Simulation summary

Cu2Fe3Al3 (space group Immm) / r2SCAN (remark: doubtful: it relaxed to a cell whose proportions differ from the given one's by over 8%) / V/N 12.5 Å³/atom
orthorhombic AgBa (space group Cmcm, orthorhombic) / r2SCAN+rVV10 / V/N 35.4 Å³/atom [experimental value: AgBa (Pnma): volume = 35.86 Å³/atom (diffraction)]
orthorhombic AgY (space group Cmcm, orthorhombic) / optB88-vdW / V/N 24.7 Å³/atom [experimental value: AgY (Pm-3m): volume = 23.52 Å³/atom (diffraction)]
Ba6Ag5Ga (space group Immm) / r2SCAN / V/N 34.1 Å³/atom
La2PTe (space group R-3m) / r2SCAN+SOC / V/N 30.9 Å³/atom
tetragonal AgZn5Si (space group P4/mmm, tetragonal) / PBEsol / V/N 15.4 Å³/atom
tetragonal Zn2Y5Sb (space group I4/mcm, tetragonal) / r2SCAN / V/N 26.2 Å³/atom
tetragonal GaZnRh4Sc2 (space group P4/mmm, tetragonal) / PBEsol / V/N 14.5 Å³/atom
monoclinic Ag3Nb5 (space group C2/m, monoclinic) / r2SCAN / V/N 17.8 Å³/atom
monoclinic GaZnKBr4 (space group P2_1/m, monoclinic) / r2SCAN+rVV10 / V/N 30.4 Å³/atom
monoclinic InBr3 (space group C2/m, monoclinic) / r2SCAN+rVV10 / V/N 30.9 Å³/atom [experimental value: volume = 30.33 Å³/atom (diffraction)]
trigonal IrAlPtO6 (space group P-31c, trigonal) / r2SCAN / V/N 9.9 Å³/atom
CdHg5Te6 (space group P3m1) / CHGNet 0.3.0 (machine-learned potential) / V/N 36.8 Å³/atom
tetragonal In2CuPSe2 (space group I-4m2, tetragonal), 2 GPa / revTPSS / V/N 24.3 Å³/atom
monoclinic MgAsPN4 (space group Cc, monoclinic) / PBEsol / V/N 12.5 Å³/atom
orthorhombic NiTeO3 (space group Pnma, orthorhombic) / r2SCAN+U / V/N 11.7 Å³/atom
cubic CuPt6Co (space group Fm-3m, cubic) / r2SCAN / V/N 14.4 Å³/atom
monoclinic Nb2BaRa2O8 (space group C2/c, monoclinic) / r2SCAN / V/N 18.2 Å³/atom
monoclinic HgCdS2 (space group P2_1, monoclinic) / MACE-MPA-0 (machine-learned potential) / V/N 26.7 Å³/atom
tetragonal Pd5Co3 (space group P4/mmm, tetragonal) / PBEsol / V/N 13.2 Å³/atom
monoclinic Sn5Si3Ge2 (space group Cm, monoclinic) / HSE03 / V/N 27.7 Å³/atom
trigonal ZnHgSSe (space group P3m1, trigonal), (0001)-plane biaxial strain: +2% / optPBE-vdW / V/N 26.2 Å³/atom
tetragonal CrTi4 (space group I4/m, tetragonal) / PBEsol / V/N 15.4 Å³/atom
orthorhombic MoScN3 (space group Ama2, orthorhombic), (100)-plane biaxial strain: +1.5% / rMS-RPBEl / V/N 13.7 Å³/atom
monoclinic HfAc2Tl2S6 (space group C2/m, monoclinic) / r2SCAN+rVV10 / V/N 30.1 Å³/atom
U4Ru7B6 (space group Im-3m) / r2SCAN / V/N 13.5 Å³/atom
tetragonal SiC (space group P4_2/mnm, tetragonal), ε_[100] = -1%, uniaxial / GFN1-xTB (tight binding) / V/N 11.8 Å³/atom [experimental value: unstrained SiC (R3m): volume = 10.36 Å³/atom (diffraction)]
monoclinic ZnCu2GeSTe3 (space group Cm, monoclinic), (001)-plane biaxial strain: +2.4% / PBEsol / V/N 24.7 Å³/atom
hexagonal WSi4As2P4 (space group P-6m2, hexagonal) / rev-vdW-DF2 / V/N 20.2 Å³/atom
β-CuCNS (space group R3m), -3% biaxial strain in the (10-10) plane / PET-OMat-S (machine-learned potential) / V/N 17.1 Å³/atom [experimental value: unstrained CuCNS (Pbca): volume = 16.53 Å³/atom (diffraction)]
orthorhombic Nb4CN3 (space group Fmm2, orthorhombic) / MACE-MPA-0 (machine-learned potential) / V/N 11.1 Å³/atom
monoclinic WTl2Cl2F4 (space group C2/m, monoclinic) / r2SCAN+U / V/N 21.1 Å³/atom